face-centered cubic aluminum, (1 1 0)-oriented surface, d<sub>slab</sub> = 14.2 Å
functional: r²SCAN
density of states within about 0.2 eV of the Fermi energy: 0.387 states/eV per atom

copper in Fm-3m, (001) plane strained biaxially by +1.6%, remaining dimensions unchanged
functional: RPBE
density of states within about 0.2 eV of the Fermi energy: 0.304 states/eV per atom
mean Fermi velocity ⟨v<sub>F</sub>⟩: 11.13 10⁵ m/s
direction-averaged ω<sub>p</sub>: 8.859 eV
unscreened plasma energy in the basal plane: 8.866 eV
ħω_p,c: 8.843 eV
orientation-averaged ρλ product: 7.072 10⁻¹⁶ Ω m²
experiment: unstrained Cu (Fm-3m): plasma energy = 8.4 eV (300 K, infrared Drude fit), plasma energy = 8.8 eV (Drude fit to optical data), plasma energy = 9 eV (approximate, Drude plasma energy)

Sr1 Zn5 in P6/mmm
functional: optB88-vdW
density of states within about 0.2 eV of the Fermi energy: 0.396 states/eV per atom

Co1 Ni1 Si2 in P4/mmm, at the lattice parameters of RuCoSi<sub>2</sub>
functional: r²SCAN
density of states within about 0.2 eV of the Fermi energy: 0.555 states/eV per atom
mean Fermi velocity ⟨v<sub>F</sub>⟩: 3.978 10⁵ m/s
direction-averaged ω<sub>p</sub>: 5.343 eV
unscreened plasma energy in the basal plane: 5.584 eV
ħω_p,c: 4.826 eV
orientation-averaged ρλ product: 8.875 10⁻¹⁶ Ω m²

Mo2 Nb1 Ta1 in P2/m
functional: r²SCAN
density of states within about 0.2 eV of the Fermi energy: 0.654 states/eV per atom
mean Fermi velocity ⟨v<sub>F</sub>⟩: 6.132 10⁵ m/s
direction-averaged ω<sub>p</sub>: 7.624 eV
orientation-averaged ρλ product: 7.031 10⁻¹⁶ Ω m²

TiAl3-type TaGa<sub>3</sub>
functional: PBEsol
density of states within about 0.2 eV of the Fermi energy: 0.194 states/eV per atom
mean Fermi velocity ⟨v<sub>F</sub>⟩: 3.749 10⁵ m/s
direction-averaged ω<sub>p</sub>: 2.704 eV
ħω_p,c: 2.670 eV
orientation-averaged ρλ product: 35.41 10⁻¹⁶ Ω m²
basal-plane ρλ: 38.12 10⁻¹⁶ Ω m²

TaMo2 in I4/mmm
functional: r²SCAN
density of states within about 0.2 eV of the Fermi energy: 0.391 states/eV per atom
mean Fermi velocity ⟨v<sub>F</sub>⟩: 8.487 10⁵ m/s

Mo1 N2 Ta1 in P-6m2, at the lattice parameters of VMoN<sub>2</sub>
functional: PBEsol
density of states within about 0.2 eV of the Fermi energy: 0.333 states/eV per atom

Mo2 Nb1 W1 in Fm-3m
functional: PBEsol
density of states within about 0.2 eV of the Fermi energy: 0.489 states/eV per atom
G<sub>Hill</sub>: 120.3 GPa
Young's modulus (Voigt–Reuss–Hill average): 313.9 GPa
C11: 480.4 GPa
C12: 161.5 GPa
C44: 99.48 GPa

Hf1 S1 Te1, sheet, 180°-twisted bilayer, Te-on-Te stacking
functional: PBE
density of states within about 0.2 eV of the Fermi energy: 0.171 states/eV per atom

WReS6 in P4/mmm
functional: r²SCAN
density of states within about 0.2 eV of the Fermi energy: 0.756 states/eV per atom

NiGe in P63/mmc
functional: PBE
density of states within about 0.2 eV of the Fermi energy: 0.508 states/eV per atom
mean Fermi velocity ⟨v<sub>F</sub>⟩: 6.602 10⁵ m/s
G<sub>Hill</sub>: 47.53 GPa
Young's modulus (Voigt–Reuss–Hill average): 127.8 GPa
total-energy difference E − E_Pm-3m: -207.8 meV atom⁻¹

tungsten mononitride in P6<sub>3</sub>/mmc
functional: r²SCAN
density of states within about 0.2 eV of the Fermi energy: 0.288 states/eV per atom

Au1 Mg1 in P4/nmm
functional: PBEsol
density of states within about 0.2 eV of the Fermi energy: 0.342 states/eV per atom
mean Fermi velocity ⟨v<sub>F</sub>⟩: 9.522 10⁵ m/s
direction-averaged ω<sub>p</sub>: 7.649 eV
unscreened plasma energy in the basal plane: 7.917 eV
ħω_p,c: 7.082 eV
orientation-averaged ρλ product: 9.520 10⁻¹⁶ Ω m²

niobium disulfide, sheet, double layer, 180° relative rotation, S facing a hollow of the other layer
functional: r²SCAN+rVV10
density of states within about 0.2 eV of the Fermi energy: 0.860 states/eV per atom
binding energy per unit area between the two layers: 0.363 J/m2

Al1 Pd2 Ti1 in Fm-3m, at the lattice parameters of ZrPd<sub>2</sub>Al
functional: PBEsol
density of states within about 0.2 eV of the Fermi energy: 0.909 states/eV per atom
mean Fermi velocity ⟨v<sub>F</sub>⟩: 2.899 10⁵ m/s

delta-titanium nitride
functional: PBEsol
density of states within about 0.2 eV of the Fermi energy: 0.404 states/eV per atom
mean Fermi velocity ⟨v<sub>F</sub>⟩: 7.320 10⁵ m/s
G<sub>Hill</sub>: 201.0 GPa
Young's modulus (Voigt–Reuss–Hill average): 493.1 GPa
C11: 641.8 GPa
C12: 130.5 GPa
experiment: shear modulus = 192 GPa (cubic), Young's modulus = 450 GPa (298 K), C11 = 625 GPa (cubic), C12 = 165 GPa (cubic)

titanium disulfide in P-3m1
functional: LDA
density of states within about 0.2 eV of the Fermi energy: 0.214 states/eV per atom
mean Fermi velocity ⟨v<sub>F</sub>⟩: 3.921 10⁵ m/s

Co2 Ni1 Si3 Ta3 in P3m1
functional: r²SCAN
density of states within about 0.2 eV of the Fermi energy: 0.387 states/eV per atom

Mo1 Ta1 Ti1 in I4mm
functional: revPBE
density of states within about 0.2 eV of the Fermi energy: 1.397 states/eV per atom
mean Fermi velocity ⟨v<sub>F</sub>⟩: 3.186 10⁵ m/s

C3 Pb1 Si3 Sn1 in P3m1, at the lattice parameters of GeSi<sub>3</sub>C<sub>3</sub>Sn
functional: PBE
density of states within about 0.2 eV of the Fermi energy: 0.335 states/eV per atom

rock-salt hafnium carbide, [001]–[110] shear strain: +4.5%
functional: PBE
density of states within about 0.2 eV of the Fermi energy: 0.141 states/eV per atom
strain energy: 13.88 meV atom⁻¹
τ<sub>shear</sub>: 7.936 GPa

Mo1 N2 W1 in P-6m2
functional: PBEsol
density of states within about 0.2 eV of the Fermi energy: 0.425 states/eV per atom

RuMo in R-3m
functional: r²SCAN
density of states within about 0.2 eV of the Fermi energy: 0.961 states/eV per atom
mean Fermi velocity ⟨v<sub>F</sub>⟩: 5.857 10⁵ m/s
direction-averaged ω<sub>p</sub>: 8.743 eV
unscreened plasma energy in the basal plane: 9.289 eV
ħω_p,c: 7.533 eV
orientation-averaged ρλ product: 4.705 10⁻¹⁶ Ω m²